According to a hybrid's calculation of manganese's light (HSE06 ΔSCF on r2SCAN+U's structure, scaled to measurement), CaO has a Mn²⁺ emission energy of 2.113 eV. At the a hybrid's calculation of manganese's light (HSE06 ΔSCF on r2SCAN+U's structure, scaled to measurement) level, LiMgZn2GaO5 (C2) shows a Mn²⁺ emission energy of 2.3 eV. According to a hybrid's calculation of manganese's light (HSE06 ΔSCF on r2SCAN+U's structure, scaled to measurement), CaI2 (#164) has a Mn²⁺ emission energy of 1.994 eV. According to a hybrid's calculation of manganese's light (HSE06 ΔSCF on r2SCAN+U's structure, scaled to measurement), K2MgMo2O8·2H2O (#2) has a Mn²⁺ emission energy of 1.647 eV. At the a hybrid's calculation of manganese's light (HSE06 ΔSCF on r2SCAN+U's structure, scaled to measurement) level, MgAs2O6 (#162) shows a Mn²⁺ emission energy of 2.057 eV. According to a hybrid's calculation of manganese's light (HSE06 ΔSCF on r2SCAN+U's structure, scaled to measurement), MgZn2S3 (#36) has a Mn²⁺ emission energy of 2.191 eV. According to a hybrid's calculation of manganese's light (HSE06 ΔSCF on r2SCAN+U's structure, scaled to measurement), BaMgZnSe3 (Cmcm) has a Mn²⁺ emission energy of 1.91 eV. According to a hybrid's calculation of manganese's light (HSE06 ΔSCF on r2SCAN+U's structure, scaled to measurement), ZnBe2Se3 (Cc) has a Mn²⁺ emission energy of 2.051 eV. According to a hybrid's calculation of manganese's light (HSE06 ΔSCF on r2SCAN+U's structure, scaled to measurement), MgHf(SO4)3 (R3c) has a Mn²⁺ emission energy of 2.174 eV. At the a hybrid's calculation of manganese's light (HSE06 ΔSCF on r2SCAN+U's structure, scaled to measurement) level, Li2Cd3Cl8 (C2/m) shows a Mn²⁺ emission energy of 1.978 eV. According to a hybrid's calculation of manganese's light (HSE06 ΔSCF on r2SCAN+U's structure, scaled to measurement), Sr3(SO4)F4 (#51) has a Mn²⁺ emission energy of 2.02 eV. At the a hybrid's calculation of manganese's light (HSE06 ΔSCF on r2SCAN+U's structure, scaled to measurement) level, BaLa2ZnO5 (I4/mcm) shows a Mn²⁺ emission energy of 1.74 eV.